| Formula | Symmetry | System | Functional | Remark | Result | lab value |
|---|---|---|---|---|---|---|
| Rh3Pt2Ni | C2/m, No. 12 | - | MACE-MPA-0 (machine-learned potential) | - | volume 14.2 Å³ per atom | - |
| Li9Al4 | C2/m | - | r2SCAN meta-GGA | - | elastic constant (C11) 73.1 GPa; elastic constant (C12) -11.0 GPa; elastic constant (C13) 14.6 GPa; elastic constant (C22) 116 GPa; elastic constant (C23) 17.9 GPa; elastic constant (C33) 54.6 GPa | - |
| CaSc2S4 | Pnma | - | r2SCAN meta-GGA | - | electron effective mass 0.70 electron masses | - |
| Hf2Pd2AlBi | I-42d, No. 122 | holes in the valence band | r²SCAN+SOC | The undoped crystal's own electrons and holes change the coefficient by 10 μV/K or more up to 10¹⁹ per cm³ at 600 K and up to 10²⁰ at 900 K, and the second set's often at heavier doping and lower temperature too. Those values, of which some even have their sign reversed, hang on the gap, and on giving electrons and holes the same relaxation time. HSE06 gives these bands a gap of 0.56 eV | Seebeck coefficient at 900 K (doping 1e+18 per cm³) -82 μV/K; Seebeck coefficient at 900 K (doping 1e+19 per cm³) 29 μV/K; Seebeck coefficient at 900 K (doping 1e+20 per cm³) 314 μV/K; Seebeck coefficient at 900 K (doping 1e+21 per cm³) 159 μV/K | - |
| Si(100)–VCoSi interface | - | - | r2SCAN meta-GGA | - | interface energy 1.60 J/m² | - |
| ScRu2As2 | I4/mmm, No. 139 | - | PET-MAD-S 1.6 (machine-learned potential) | - | shear modulus (Hill average) 52.60 GPa; Young's modulus (Hill average) 140.7 GPa; elastic constant C11 227.1 GPa; elastic constant C12 106.0 GPa; elastic constant C13 99.38 GPa; elastic constant C33 233.5 GPa | - |
| Sr2NiCuSb2 | P-6m2, No. 187 | - | TASK | - | density of states within about 0.2 eV of the Fermi level 0.503 states/eV per atom | - |
| NaIn4 | I4/mmm | - | r2SCAN meta-GGA | - | density 5.62 g/cm³; cohesive energy 2.29 eV/atom; states at Fermi level 0.21 per eV per atom | - |
| P4ON6 | Pnnm, No. 58 | Cl atom occupying an O lattice site, equilibrated with the crystal's decomposition phases | r²SCAN with HSE06 band edges | - | formation energy with Fermi level at valence band top (charge +1) 0.30 eV; formation energy with Fermi level at valence band top (charge 0) 3.03 eV; formation energy with Fermi level at valence band top (charge -1) 5.95 eV | - |
| MnVF5 | Immm, No. 71 | - | r²SCAN+U shifted to the HSE06 gap | - | refractive index at 589 nm (along a) 1.50; refractive index at 589 nm (along b) 1.50; refractive index at 589 nm (along c) 1.55 | - |
| Nb3WMo6 | P21/m, No. 11 | - | r2SCAN meta-GGA | - | computed band gap 0.00 eV | - |
| Sr2PdCuN | P4/mmm | - | r2SCAN meta-GGA | - | permittivity at 633 nm (ε1) 7.9; permittivity at 633 nm (ε2) 14 | - |
| HfV6Sn6 | P6/mmm, No. 191 | (10-11) face, thickness t = 12.4 Å | DFT (PBEsol) | - | surface energy 1.60 J/m² | - |
| Sr2InNbO6 | P21/c | - | HSE06+D3 | - | computed least direct gap 5.59 eV | - |
| BaSr2Ag4 | Immm, No. 71 | (1 0 5) face | r2SCAN meta-GGA | - | work function 2.82 eV | - |
| Ca4GeP4 | P42/nmc, No. 137 | electrons as charge carriers | HSE06+SOC | - | Seebeck coefficient at 900 K (doping 1e+18 per cm³) -376 μV/K; Seebeck coefficient at 900 K (doping 1e+19 per cm³) -350 μV/K; Seebeck coefficient at 900 K (doping 1e+20 per cm³) -169 μV/K | - |
| α-PtO2 | P63mc, No. 186 | Pt interstitial | r²SCAN+rVV10 with HSE06 band edges | further charges may be stable | transition level above valence band (+2/+1) 1.05 eV; transition level below conduction band (+2/+1) 1.99 eV; transition level above valence band (+1/0) 2.05 eV; transition level below conduction band (+1/0) 0.99 eV | - |
| Rb2LiTaSe4 | Fddd, No. 70 | - | r²SCAN+rVV10 | - | formation energy -1.28 eV per atom | - |
| TaB2(10-12) deposited on cubic TaN(100) | - | - | r²SCAN+rVV10 | - | work of separation 4.07 J/m²; shortest distance across 2.16 Å; contact potential 0.943 eV | - |
| La2Pd4Cu3 | Cmce | - | r2SCAN meta-GGA | - | interband ε2 (0.5 eV) 51; interband ε2 (0.75 eV) 32; interband ε2 (1 eV) 27; interband ε2 (1.25 eV) 28; interband ε2 (1.5 eV) 25; interband ε2 (2 eV) 22 | - |
| K2MoOCl5 | I4mm, No. 107 | - | r2SCAN meta-GGA | - | volume 25.6 Å³ per atom | K2MoOCl5 (Pnma): volume = 25.21 Å³/atom (diffraction) |
| Hf3TaC4 | R-3m, No. 166 | - | r2SCAN meta-GGA | - | volume 12.1 Å³ per atom | - |
| SrAu2O4 | I41/a, No. 88 | C atom occupying an O lattice site, equilibrated with the crystal's decomposition phases | r²SCAN with HSE06 band edges | - | formation energy with Fermi level at valence band top (charge 0) 7.86 eV; formation energy with Fermi level at valence band top (charge -1) 11.29 eV | - |
| VO(OH)2 | C2/c, No. 15 | - | r²SCAN+U+rVV10 and HSE06 | - | highest polar longitudinal frequency 3300 cm-1 | - |
| C6H12O2 | P-1 | - | rVV10 | doubtful | electron effective mass 4.61 electron masses | - |
| GaAl3N4 | P-43m, No. 215 | Si atom occupying an Al lattice site, optimal growth conditions for forming the defect | r²SCAN with HSE06 band edges | - | formation energy with Fermi level at valence band top (charge +1) -2.81 eV; formation energy with Fermi level at valence band top (charge 0) 1.73 eV | - |
| Ca2LaBiN | P4/mmm, No. 123 | - | r²SCAN+rVV10 | - | quadrupole coupling size (La) 160 MHz; highest NQR line (La) 34.3 MHz; field gradient Vzz (Bi) 13.8 ×10²¹ V/m²; field gradient's asymmetry (Bi) 0.00; quadrupole coupling size (Bi) 141 MHz; highest NQR line (Bi) 23.5 MHz | - |
| C12H12ClCuN4O4S4 | P-1, No. 2 | - | r²SCAN+rVV10 | - | quadrupole coupling size (Cl) 0.495 MHz; highest NQR line (Cl) 0.263 MHz | - |
| K2PbZr3O8 | R3m, No. 160 | - | r2SCAN meta-GGA | - | energy above hull 69 meV/atom; cohesive energy 6.07 eV/atom; density 4.83 g/cm³; formation energy with spin-orbit coupling -2.886 eV/atom | - |
| Y6C2PTe3 | C2/m, No. 12 | - | r2SCAN meta-GGA | - | electrons per atom (filled shells, Y 4d) 1.9; electrons per atom (filled shells, C 2p) 3.4; band centre from the Fermi level (filled shells, C 2p) -2.01 eV; electrons per atom (filled shells, P 3p) 4.0; band centre from the Fermi level (filled shells, P 3p) -3.11 eV; electrons per atom (filled shells, Te 5s) 1.6 | - |
| NpHCl2 | P63/mmc, No. 194 | - | r²SCAN+rVV10 | - | effective density of valence states at 300 K 1.9e+21 per cm³; distance to the next valence band of its spin 0.00 eV | - |
| TiWAl | P63/mmc, No. 194 | - | HISS | - | computed band gap 0.00 eV | - |